At the DFT (PBEsol) level, Ag2LaZn3 [P6/mmm] shows a lowest zone-centre optic mode frequency (negative when imaginary) of 67.43 cm⁻¹, an ab-plane electron-phonon resistivity at 300 K of 24.96 μΩ·cm, a phonon-induced electrical resistivity in the c direction at 300 K of 19.74 μΩ·cm, a λ_e-ph of 0.515 and an electronic MFP λ_e (T = 300 K) of 6.533 nm.
According to DFT (r2SCAN), Zr3FeRh2 [P4/mmm] has a spectral position of the reflectivity minimum of 420 nm and a reflectivity at the bottom of the spectral dip of 43 %.
According to DFT (r2SCAN), V6AuSn [Amm2] has a ρλ figure of merit along the worst transport axis of 36.2 ×10⁻¹⁶ Ω m².
According to DFT (r2SCAN), sulvanite-type Cu3VTe4 [P-43m] (temperature: 900, carriers: electrons, doping: 19) has a thermoelectric power factor (PF) anisotropy ratio, best/worst axis, with electron doping optimised for the best axis (AMSET, T = 900 K) of 1.0, a peak n-type ZT at 900 K with an assumed lattice thermal conductivity of 1.79, an electron DP constant of 1.2 eV and an ε_∞ (AMSET input) of 10.7.
At the r²SCAN+U+rVV10 level, RbPbCuCl5 [C2/c] shows a Cu 3d-band center vs. VBM (occupied states) of -3.71 eV, a chlorine 3p occupation number per atom of 5.6 and a Cl 3p-band center vs. VBM (occupied states) of -1.99 eV.
According to DFT (r2SCAN), Ba2InGa3 [Fmmm] has an unscreened free-carrier plasma energy ħω_p of 2.79 eV, a smallest principal Drude plasma energy ħω_p of 1.61 eV, a first (lowest) plasmon energy of 10.18 eV, a percentage of solar radiation absorbed by an opaque slab of 53 %, a VLT (10 nm film) of 47 % and a spectral extent of optical hyperbolicity of 0.00 eV.
According to r²SCAN shifted to the HSE06 gap, Rb3K2UO6 [C2/m] has an α_dir(589 nm) of 0.025 per μm.
At the r²SCAN+U level, TlCoTc2O8 [C2/m] shows a ρλ figure of merit along the worst transport axis of 212 ×10⁻¹⁶ Ω m² and a degree of transport spin polarisation of -100 %.
According to hybrid DFT (HSE06), phosphorus substituting for silicon in ordered CaGe0.5Si0.5N2 [I-4] has a (+1/-1) transition level above the valence band of 3.77 eV, a (+1/-1) transition level below the conduction band of 1.23 eV, a (-1/-2) double acceptor level above the valence band of 4.72 eV, a (-1/-2) double acceptor level below the conduction band of 0.28 eV, a (-2/-3) triple acceptor level above the valence band of 4.91 eV and a (-2/-3) triple acceptor level below the conduction band of 0.09 eV.
According to r²SCAN+rVV10, the (210) surface of pyrite-type MgTe2 (half a plane of Te termination above half a plane of Mg, half a plane of Te and Te, from the bulk band edges) has a VBM depth below vacuum of 5.35 eV.
At the DFT (r2SCAN) level, HfZr2Pt9 [P4/mmm] shows an unscreened free-carrier plasma energy ħω_p of 2.24 eV, a smallest principal Drude plasma energy ħω_p of 2.17 eV, a first (lowest) plasmon energy of 12.94 eV, a percentage of solar radiation absorbed by an opaque slab of 44 %, a VLT (10 nm film) of 14 % and a spectral extent of optical hyperbolicity of 0.00 eV.
At the DFT (r2SCAN) level, SrNi2Si [Pmmn] shows an rms vibrational amplitude of Si in the a direction at 298 K of 0.072 Å, a r.m.s. amplitude of vibration of silicon parallel to the b axis at 298 K of 0.080 Å and a root mean square atomic displacement (Si, ∥ c, 298 K) of 0.107 Å.
According to r²SCAN, against HSE06's band edges, interstitial gallium in 2H-SiC has a trap depth of the deepest defect level, relative to the nearest band edge of 1.32 eV.
At the DFT (r2SCAN) level, Sc7Ir2Te2 [Imm2] shows a DOS at the Fermi level (SOC included) of 0.55 per eV per atom.
At the HSE06 + SOC level, hole carriers in KAg2PS4 [I-42m] shows an absolute Seebeck coefficient S(T = 900 K) at doping level N = 1e+18 cm⁻³ of 621 μV K⁻¹, an absolute Seebeck coefficient S(T = 900 K) at doping level N = 1e+19 cm⁻³ of 425 μV K⁻¹, an absolute Seebeck coefficient S(T = 900 K) at doping level N = 1e+20 cm⁻³ of 247 μV K⁻¹ and an absolute Seebeck coefficient S(T = 900 K) at doping level N = 1e+21 cm⁻³ of 122 μV K⁻¹.
At the r²SCAN+rVV10 level, La5Sb3Br [P63/mcm] shows an elastic shear modulus of 37.8 GPa, a Young's modulus of elasticity of 94.5 GPa, a Poisson coefficient of 0.25, a theoretical density of 6.96 g/cm3, an inverse volume compressibility of 62.7 GPa and a universal anisotropy of 0.05.
At the DFT (r2SCAN) level, Ti3Zn4Al2 [C2/m] shows an unscreened free-carrier plasma energy ħω_p of 3.32 eV, a smallest principal Drude plasma energy ħω_p of 2.39 eV, a first (lowest) plasmon energy of 15.87 eV, a percentage of solar radiation absorbed by an opaque slab of 48 %, a VLT (10 nm film) of 33 % and a spectral extent of optical hyperbolicity of 0.00 eV.
At the GFN1-xTB (tight binding) level, W2Zr2S7Se [P3m1] (remark: doubtful: it relaxed to a cell whose proportions differ from the given one's by over 8%) shows a lowest zone-centre optic mode frequency (negative when imaginary) of 14.68 cm⁻¹.
When NaUO2(BO3) (Pbcm) is measured, the volume is 13.28 Å³/atom (diffraction). At the DFT (r2SCAN) level, NaUO2(BO3) [Pbcm] shows an atomic volume of 13.3 Å3/atom.
Measurements on HgI2 (P42/nmc) find a band gap of 2.13 eV. At the hybrid DFT (HSE06) level, coccinite (HgI2) shows a computed energy band gap of 2.05 eV.
At the r²SCAN+rVV10 level, orthorhombic AlTaO4(010)/tetragonal SnO2(110) shows a work of separation (WoS) of 1.01 J/m^2, a minimum interfacial distance of 1.95 Å and an interfacial dipole energy of 0.816 eV.
At the hybrid DFT (HSE06) level, Ba4(CN2)N2 [Pnma] shows a computed energy band gap of 2.02 eV.
According to DFT (r2SCAN), B19 Mg0.5Cd0.5 has an ε″ (interband, 0.5 eV) of 56, an ε″ (interband, 0.75 eV) of 53, an ε″ (interband, 1 eV) of 88, an ε″ (interband, 1.25 eV) of 71, an ε″ (interband, 1.5 eV) of 51 and an ε″ (interband, 2 eV) of 22.
At the r²SCAN+U level, CuZnP2O7 [P21/c] shows an electric field gradient V_zz at Cu of -18.3 ×10²¹ V/m², an asymmetry parameter η of the Cu EFG tensor of 0.43, a magnitude of C_Q(Cu) of 97.3 MHz, a max. NQR freq. (Cu) of 50.1 MHz, an electric field gradient V_zz at Zn of 4.76 ×10²¹ V/m² and an asymmetry parameter η of the Zn EFG tensor of 0.28.